Calculated properties

Formula; Space group; System; Theory; Remark; Result; expt.
BiCoO6Pt; P-31c, No. 163; -; r2SCAN+U; -; "energy above hull (E_hull) 70 meV per atom; Fermi-level density of states 0.31 per eV per atom; bare Sommerfeld coefficient 6.66 mJ/(mol K²); calculated density 9.14 g cm⁻³; SOC-corrected formation energy -0.915 eV/atom"; -
PRuSr; P4/nmm, No. 129; -; PBEsol+DMFT; -; γ 4.908 mJ/(mol K²); -
Al2Pt2Zn; P4/mbm, No. 127; -; r2SCAN meta-GGA; -; "energy above hull (E_hull) 113 meV per atom; atomisation energy per atom 4.81 eV/atom; Fermi-level density of states 0.23 per eV per atom; bare Sommerfeld coefficient 2.75 mJ/(mol K²); calculated density 11.08 g cm⁻³; SOC-corrected formation energy -0.785 eV/atom"; -
melt-quenched amorphous Ge49Te28Se23; -; -; r2SCAN+rVV10; a learned potential made the glass; "vibrational entropy S_vib at room temperature 5.18 k_B per atom; ZPE 23.3 meV per atom"; -
Ca2IrPtZn; Imm2, No. 44; -; r2SCAN meta-GGA; -; "energy above hull (E_hull) 17 meV per atom; atomisation energy per atom 4.41 eV/atom; Fermi-level density of states 0.29 per eV per atom; bare Sommerfeld coefficient 3.45 mJ/(mol K²); calculated density 8.64 g cm⁻³; SOC-corrected formation energy -0.698 eV/atom"; -
Os2Si2Y; I4/mmm, No. 139; -; r2SCAN meta-GGA; -; "vibrational entropy S_vib at T = 50 K 12.0 J/(mol K); vibrational entropy S_vib at T = 100 K 43.5 J/(mol K); vibrational entropy S_vib at T = 200 K 99.5 J/(mol K); vibrational entropy S_vib at T = 298 K 141.0 J/(mol K); vibrational entropy S_vib at T = 600 K 222.0 J/(mol K); vibrational entropy S_vib at T = 1000 K 284.5 J/(mol K)"; -
MnMo3; Cmmm, No. 65; -; r2SCAN meta-GGA; -; "energy above hull (E_hull) 72 meV per atom; atomisation energy per atom 4.96 eV/atom; Fermi-level density of states 0.79 per eV per atom; bare Sommerfeld coefficient 7.48 mJ/(mol K²); calculated density 9.41 g cm⁻³"; -
Cr3Mn; Cmcm; -; PBEsol+DMFT; -; γ 14.752 mJ/(mol K²); -
O8SbSrV2; C2/m, No. 12; -; r2SCAN+U; -; "energy above hull (E_hull) 86 meV per atom; Fermi-level density of states 0.22 per eV per atom; bare Sommerfeld coefficient 6.2 mJ/(mol K²); calculated density 4.06 g cm⁻³; SOC-corrected formation energy -2.360 eV/atom"; -
Ir2Sr; Fd-3m, No. 227; -; r2SCAN meta-GGA; -; "vibrational entropy S_vib at T = 50 K 20.1 J/(mol K); vibrational entropy S_vib at T = 100 K 53.7 J/(mol K); vibrational entropy S_vib at T = 200 K 99.3 J/(mol K); vibrational entropy S_vib at T = 298 K 128.1 J/(mol K); vibrational entropy S_vib at T = 600 K 179.7 J/(mol K); vibrational entropy S_vib at T = 1000 K 217.8 J/(mol K)"; -
GeNaO5Te; C2/c, No. 15; -; r2SCAN meta-GGA; -; "energy above hull (E_hull) 111 meV per atom; atomisation energy per atom 4.16 eV/atom; Fermi-level density of states 0.07 per eV per atom; bare Sommerfeld coefficient 1.36 mJ/(mol K²); calculated density 4.78 g cm⁻³; SOC-corrected formation energy -1.475 eV/atom"; -
HfO4Sr2; P4_2/ncm, No. 138; -; r2SCAN meta-GGA; -; "C_V at 50 K 33.6 J/(mol K); C_V at 100 K 79.1 J/(mol K); C_V at 200 K 126.0 J/(mol K); C_V at 298 K 146.3 J/(mol K); C_V at 600 K 165.9 J/(mol K); C_V at 1000 K 171.5 J/(mol K)"; -
CdTe; -; pressurized to 1 GPa; PET-OMAD-S (machine-learned potential); -; "coefficient of linear expansion at room temperature averaged over the three principal axes 3.936 ppm/K; Grüneisen coefficient at a temperature of 300 K 0.436; heat capacity at constant pressure (300 K) 48.68 J/(mol K); standard entropy at 298.15 K 94.24 J/(mol K)"; "CdTe (F-43m) at ambient pressure: linear thermal expansion coefficient 5 10⁻⁶/K (300 K), Grüneisen parameter 0.52 (high-temperature value, thermal expansion), standard entropy 100.4 J/(mol K) (298 K); CdTe (cubic, F-43m) at ambient pressure: heat capacity 49.2 J/(mol K) (300 K)"
Co2ReSi; Fm-3m, No. 225; in the unit cell of MnCo2Si; PBEsol+DMFT; -; γ 17.168 mJ/(mol K²); -
NiAs-type ScTe; -; -; r2SCAN meta-GGA; -; "lowest zone-centre optic mode frequency (negative when imaginary) 119.3 cm^-1; coefficient of linear expansion at room temperature averaged over the three principal axes 12.25 ppm/K; linear thermal expansivity normal to the c-axis at room temperature 11.41 ppm/K; CTE ∥ c at room temperature 13.92 ppm/K; Grüneisen coefficient at a temperature of 300 K 1.494; heat capacity at constant pressure (300 K) 49.58 J/(mol K)"; -
Pr2Co2SiC; Immm; -; r2SCAN meta-GGA; -; "energy above hull (E_hull) 0.0 meV per atom; Fermi-level density of states 0.38 per eV per atom; bare Sommerfeld coefficient 5.40 mJ/(mol K²); calculated density 6.74 g cm⁻³; M_tot (excl. 4f) 0.00 μB per formula unit"; -
AuHf2Pd6; C2/m, No. 12; -; r2SCAN meta-GGA; -; "energy above hull (E_hull) 94 meV per atom; atomisation energy per atom 5.22 eV/atom; Fermi-level density of states 0.61 per eV per atom; bare Sommerfeld coefficient 13.05 mJ/(mol K²); calculated density 13.66 g cm⁻³; SOC-corrected formation energy -0.698 eV/atom"; -
Ruddlesden–Popper F4K2Ni; -; -; r2SCAN+U; -; "C_V at 50 K 35.7 J/(mol K); C_V at 100 K 91.0 J/(mol K); C_V at 200 K 140.0 J/(mol K); C_V at 298 K 156.8 J/(mol K); C_V at 600 K 169.4 J/(mol K); C_V at 1000 K 172.9 J/(mol K)"; -
Hf2NbRu3; P4/mmm, No. 123; -; r2SCAN meta-GGA; -; "energy above hull (E_hull) 34 meV per atom; atomisation energy per atom 6.99 eV/atom; Fermi-level density of states 0.57 per eV per atom; bare Sommerfeld coefficient 7.98 mJ/(mol K²); calculated density 12.67 g cm⁻³; SOC-corrected formation energy -0.652 eV/atom"; -
Cu2Ge2Sm; I4/mmm, No. 139; -; r2SCAN meta-GGA; -; "energy above hull (E_hull) 0.0 meV per atom; Fermi-level density of states 0.24 per eV per atom; bare Sommerfeld coefficient 2.80 mJ/(mol K²); calculated density 8.22 g cm⁻³"; -
Au2FePd8; C2/m, No. 12; -; r2SCAN meta-GGA; -; "energy above hull (E_hull) 6 meV per atom; atomisation energy per atom 4.14 eV/atom; Fermi-level density of states 0.72 per eV per atom; bare Sommerfeld coefficient 18.6 mJ/(mol K²); calculated density 12.92 g cm⁻³; SOC-corrected formation energy -0.115 eV/atom"; -
CoCr2P3; Pm, No. 6; -; r2SCAN meta-GGA; -; "energy above hull (E_hull) 48 meV per atom; atomisation energy per atom 4.15 eV/atom; Fermi-level density of states 0.44 per eV per atom; bare Sommerfeld coefficient 6.18 mJ/(mol K²); calculated density 5.72 g cm⁻³"; -
M'-type O4TaY; -; -; r2SCAN meta-GGA; -; "mean atomic volume V_at (T = 300 K) 12.40 A^3/atom; theoretical density at a temperature of 300 K 7.45 g cm⁻³; static bulk modulus 151 GPa; bulk modulus K at T = 0 K 144 GPa; bulk modulus K at room temperature 138 GPa; Cp at room temperature 115.2 J/(mol K)"; "volume 12.25 Å³/atom (diffraction); O4TaY (M' monoclinic, P2/c): density 7.55 g/cm³ (lightly doped phosphor)"
Cs3Np3PbS8; R-3m, No. 166; -; r2SCAN+rVV10; -; "energy above hull (E_hull) 16 meV per atom; atomisation energy per atom 4.66 eV/atom; Fermi-level density of states 0.30 per eV per atom; bare Sommerfeld coefficient 10.5 mJ/(mol K²); calculated density 5.54 g cm⁻³; SOC-corrected formation energy -1.644 eV/atom"; -